First-principles data

Within PET-OMAD-S (machine-learned potential), Pt<sub>2</sub>Li (Fd-3m) is found to have a lowest optical phonon at the zone centre (negative if imaginary) of 36.46 cm⁻¹, a mean linear thermal expansion coefficient at 300 K of 6.076 10⁻⁶/K, a mean Grüneisen parameter at 300 K of 1.199, a heat capacity at constant pressure at 300 K of 71.37 J/(mol K) and an entropy at 298.15 K of 109.26 J/(mol K). Within PBEsol+DMFT at 600 K with a fixed double counting, GaTi<sub>5</sub>Sb<sub>2</sub> (I4/mcm) is found to have a magnetic ions' share of the states at the poorer edge of the gap by DMFT, taken as 0 if there is no gap or a wide band sets it of 0.0 % and an electronic heat capacity coefficient by DMFT of 16.0 mJ/(mol K²). Zr<sub>2</sub>BN (Cmcm) was studied in r2SCAN, quasi-harmonic to first order, at constant pressure, where its heat capacity at constant pressure at 300 K by r2SCAN equals 78.4 J/(mol K). Within PET-OMAD-S (machine-learned potential), AlB2-type VB<sub>2</sub> (at 10 GPa) is found to have an entropy at 298.15 K of 29.835 J/(mol K). When VB2 (P6/mmm) at ambient pressure is measured, the standard entropy is 30.12 J/(mol K) (298.15 K). Within PET-OMAD-S (machine-learned potential), ilmenite-type MgSiO<sub>3</sub> (at 6 GPa) is found to have a lowest optical phonon at the zone centre (negative if imaginary) of 293.0 cm⁻¹, a mean linear thermal expansion coefficient at 300 K of 5.695 10⁻⁶/K, a thermal expansion coefficient across the c axis at 300 K of 5.588 10⁻⁶/K, a thermal expansion coefficient along the c axis at 300 K of 5.909 10⁻⁶/K, a mean Grüneisen parameter at 300 K of 1.258 and a heat capacity at constant pressure at 300 K of 78.70 J/(mol K). Experimentally, MgSiO3 (R-3) at ambient pressure has a linear thermal expansion coefficient of 8.13 10⁻⁶/K (298 to 876 K, X-ray cell volumes) and a heat capacity of 77 J/(mol K) (300 K, smoothed fit to three published calorimetric data sets). Experimentally, MgSiO3 (ilmenite, R-3) at ambient pressure has a linear thermal expansion coefficient of 10 10⁻⁶/K (along c, 298 to 876 K). Experimentally, MgSiO3 (orthorhombic) at ambient pressure has a Grüneisen parameter of 0.926 (298 K, from measured expansion, bulk modulus and heat capacity). Within a learned potential, harmonic, at constant volume, on a structure that the potential relaxed and DFT didn't, Ni3CdZn2 (P4/mmm) is found to have a harmonic heat capacity at 298 K by a learned potential of 141.0 J/(mol K). Within DFT-PBEsol, TiNbN2 (P-6m2) is found to have an entropy at 298.15 K of 58.36 J/(mol K). Within a learned potential, harmonic, at constant volume, on a structure that the potential relaxed and DFT didn't, defect chalcopyrite CdAl2S4 (I-4) is found to have a harmonic heat capacity at 298 K by a learned potential of 149.1 J/(mol K). Within DFT-PBEsol, NaCl-type NaBr is found to have a mean linear thermal expansion coefficient at 300 K of 40.46 10⁻⁶/K, a mean Grüneisen parameter at 300 K of 1.687, a heat capacity at constant pressure at 300 K of 51.58 J/(mol K) and an entropy at 298.15 K of 86.34 J/(mol K). In the lab, it shows a linear thermal expansion coefficient of 42 10⁻⁶/K (rocksalt, 293 K), a Grüneisen parameter of 1.65 (NaCl structure, from thermal data), a heat capacity of 52.3 J/(mol K) (B1, 298 K) and a standard entropy of 20 cal/(mol K) (298 K). Within DFT-PBEsol, L10 CuPd (P4/mmm) is found to have a mean linear thermal expansion coefficient at 300 K of 12.17 10⁻⁶/K, a mean Grüneisen parameter at 300 K of 2.188, a heat capacity at constant pressure at 300 K of 49.34 J/(mol K) and an entropy at 298.15 K of 69.58 J/(mol K). Within DFT-PBEsol, NbTiC<sub>2</sub> (P4/mmm) is found to have a mean linear thermal expansion coefficient at 300 K of 5.472 10⁻⁶/K, a mean Grüneisen parameter at 300 K of 1.717, a heat capacity at constant pressure at 300 K of 72.20 J/(mol K) and an entropy at 298.15 K of 58.32 J/(mol K). HgRb<sub>2</sub>O<sub>2</sub> (I4/mmm) was studied in PET-OMAD-S (machine-learned potential), where its lowest optical phonon at the zone centre (negative if imaginary) equals 60.75 cm⁻¹, its mean linear thermal expansion coefficient at 300 K equals 28.69 10⁻⁶/K, its thermal expansion coefficient across the c axis at 300 K equals 36.76 10⁻⁶/K, its thermal expansion coefficient along the c axis at 300 K equals 12.55 10⁻⁶/K, its mean Grüneisen parameter at 300 K equals 1.409 and its heat capacity at constant pressure at 300 K equals 117.40 J/(mol K). CsF (P6<sub>3</sub>/mmc) (temperature: 300) was studied in PET-OMAD, anharmonic (SCPH), at 300 K (on a structure that the potential relaxed and DFT didn't), where its volume at 300 K by SCPH in a learned potential equals 26.99 Å³ per atom and its vibrational entropy at 300 K by SCPH in a learned potential equals 92.2 J/(mol K). As measured, CsF (Fm-3m) has a volume of 27.11 Å³/atom (diffraction) and a standard entropy of 92.8 J/(mol K) (298.15 K, evaluated compilation). Within PBEsol, quasi-harmonic to first order, at constant pressure, with the electrons' part, if any, PbTl<sub>2</sub>Li<sub>3</sub> (P-3m1) is found to have a heat capacity at constant pressure at 300 K by PBEsol of 150.0 J/(mol K). Within PBEsol, harmonic, SrTa<sub>2</sub>O<sub>9</sub>B<sub>2</sub> (R32) is found to have a vibrational entropy at 298 K by PBEsol of 252 J/(mol K) and a harmonic heat capacity at 298 K by PBEsol of 237 J/(mol K). Within PBEsol+DMFT at 600 K with a fixed double counting, Heusler GaVNi<sub>2</sub> (double counting: fixed, kelvin: 600) is found to have a magnetic ions' share of the states at the poorer edge of the gap by DMFT, taken as 0 if there is no gap or a wide band sets it of 0.0 % and an electronic heat capacity coefficient by DMFT of 9.6 mJ/(mol K²). Within DFT-PBEsol, Al (at 5 GPa) is found to have a mean linear thermal expansion coefficient at 300 K of 14.59 10⁻⁶/K, a mean Grüneisen parameter at 300 K of 1.871, a heat capacity at constant pressure at 300 K of 23.07 J/(mol K) and an entropy at 298.15 K of 24.49 J/(mol K). Experiment gives Al (Fm-3m) at ambient pressure a linear thermal expansion coefficient of 23 10⁻⁶/K (sheet), a Grüneisen parameter of 2.16 (ambient density, from static thermodynamic data), a heat capacity of 24.7 J/(mol K) (solid) and a standard entropy of 28.28 J/(mol K) (298 K). Within DFT-PBEsol, InBNP (R3m) is found to have a lowest optical phonon at the zone centre (negative if imaginary) of 140.0 cm⁻¹, a mean linear thermal expansion coefficient at 300 K of 4.585 10⁻⁶/K, a thermal expansion coefficient across the c axis at 300 K of 5.288 10⁻⁶/K, a thermal expansion coefficient along the c axis at 300 K of 3.178 10⁻⁶/K, a mean Grüneisen parameter at 300 K of 0.871 and a heat capacity at constant pressure at 300 K of 70.60 J/(mol K). Within DFT-PBEsol, fcc Ca (at 1.5 GPa) is found to have an entropy at 298.15 K of 40.42 J/(mol K). In experiments on Ca (Fm-3m) at ambient pressure, the standard entropy is 41.59 J/(mol K) (single crystal, 298 K). Rh<sub>3</sub>Ac<sub>4</sub>P (Pm-3m) was studied in PBEsol, harmonic, where its ratio of the lowest phonon gap's upper edge to its lower (1 if there is no gap) by PBEsol equals 1.72, its zero-point energy by PBEsol equals 17.6 meV per atom and its vibrational entropy at 298 K by PBEsol equals 388.8 J/(mol K). ScGe (Cmcm) (element: Ge) was studied in PBEsol, harmonic, where its ratio of the lowest phonon gap's upper edge to its lower (1 if there is no gap) by PBEsol equals 1, its zero-point energy by PBEsol equals 35.1 meV per atom, its vibrational entropy at 298 K by PBEsol equals 59.2 J/(mol K), its mean frequency of Ge's vibrations by PBEsol equals 166 cm⁻¹, its mean force constant of Ge by PBEsol equals 131 N/m and its root-mean-square displacement of Ge along one axis at 0 K by PBEsol equals 0.040 Å. monoclinic MnLiO<sub>2</sub> (C2/m) was studied in harmonic phonons (r2SCAN+U, with PBEsol+U's Born charges), where its ratio of the lowest phonon gap's upper edge to its lower (1 if there is no gap) by r2SCAN+U equals 1, its zero-point energy by r2SCAN+U equals 67.2 meV per atom, its vibrational entropy at 298 K by r2SCAN+U equals 69.2 J/(mol K) and its harmonic heat capacity at 298 K by r2SCAN+U equals 76.4 J/(mol K). U<sub>2</sub>CeO<sub>6</sub> (P-1) was studied in PET-OMat, harmonic, on a structure that the potential relaxed and DFT didn't, where its ratio of the lowest phonon gap's upper edge to its lower (1 if there is no gap) by a learned potential equals 1, its zero-point energy by a learned potential equals 51.7 meV per atom and its vibrational entropy at 298 K by a learned potential equals 209.7 J/(mol K). AlBaSiH (Cm) was studied in PET-OMAD-S (machine-learned potential), where its mean linear thermal expansion coefficient at 300 K equals 13.46 10⁻⁶/K, its mean Grüneisen parameter at 300 K equals 1.238, its heat capacity at constant pressure at 300 K equals 75.12 J/(mol K) and its entropy at 298.15 K equals 97.64 J/(mol K). AlAgCs<sub>2</sub>C<sub>6</sub> (Imm2) was studied in a learned potential, harmonic, at constant volume, on a structure that the potential relaxed and DFT didn't, where its harmonic heat capacity at 298 K by a learned potential equals 192 J/(mol K). Sr<sub>2</sub>PI (R-3m) was studied in PET-OMAD-S (machine-learned potential), where its lowest optical phonon at the zone centre (negative if imaginary) equals 59.19 cm⁻¹, its mean linear thermal expansion coefficient at 300 K equals 21.70 10⁻⁶/K, its thermal expansion coefficient across the c axis at 300 K equals 12.52 10⁻⁶/K, its thermal expansion coefficient along the c axis at 300 K equals 40.08 10⁻⁶/K, its mean Grüneisen parameter at 300 K equals 1.581 and its heat capacity at constant pressure at 300 K equals 99.28 J/(mol K). Within DFT-PBEsol, In<sub>2</sub>PN (P-4m2) is found to have a mean linear thermal expansion coefficient at 300 K of 4.762 10⁻⁶/K, a mean Grüneisen parameter at 300 K of 0.730, a heat capacity at constant pressure at 300 K of 86.44 J/(mol K) and an entropy at 298.15 K of 113.80 J/(mol K). Within r2SCAN, quasi-harmonic to first order, at constant pressure, with the electrons' part, if any, AlMoSi (P3<sub>2</sub>12) is found to have a heat capacity at constant pressure at 300 K by r2SCAN of 66.0 J/(mol K). chalcopyrite GaCuTe<sub>2</sub> was studied in DFT-PBEsol, where its lowest optical phonon at the zone centre (negative if imaginary) equals 55.00 cm⁻¹, its mean linear thermal expansion coefficient at 300 K equals 8.141 10⁻⁶/K, its mean Grüneisen parameter at 300 K equals 0.919, its heat capacity at constant pressure at 300 K equals 96.48 J/(mol K) and its entropy at 298.15 K equals 161.08 J/(mol K). In experiments on it, the linear thermal expansion coefficient is 6.9 10⁻⁶/K. MgO was studied in DFT-PBE, where its mean linear thermal expansion coefficient at 300 K equals 11.49 10⁻⁶/K, its mean Grüneisen parameter at 300 K equals 1.584, its heat capacity at constant pressure at 300 K equals 38.48 J/(mol K) and its entropy at 298.15 K equals 28.94 J/(mol K). In the lab, it shows a linear thermal expansion coefficient of 13.8 10⁻⁶/K (293 to 1273 K), a Grüneisen parameter of 1.52 (295 K, from measured expansion), a heat capacity of 37.8 J/(mol K) (periclase, 300 K) and a standard entropy of 6.4 cal/(mol K) (298 K, low-temperature heat capacity). Within self-consistent phonons (a learned potential corrected by r2SCAN, on DFT's structure as the potential relaxed it when warm), Li3HgCd2Sb3 (I-4m2) (temperature: 600) is found to have a vibrational free energy at 600 K by SCPH in a potential corrected to r2SCAN of -197.9 meV per atom, a vibrational entropy at 600 K by SCPH in a potential corrected to r2SCAN of 514.8 J/(mol K), a temperature from which it is stable by SCPH in a potential corrected to r2SCAN of 0.0 K and an anharmonicity σ, without zero-point motion, at 600 K by SCPH in a potential corrected to r2SCAN of 0.46. Ga<sub>2</sub>Dy<sub>2</sub>As (R-3m) was studied in PET-OMat, quasi-harmonic to first order, at constant pressure (on a structure that the potential relaxed and DFT didn't), where its heat capacity at constant pressure at 300 K by a learned potential equals 122.0 J/(mol K).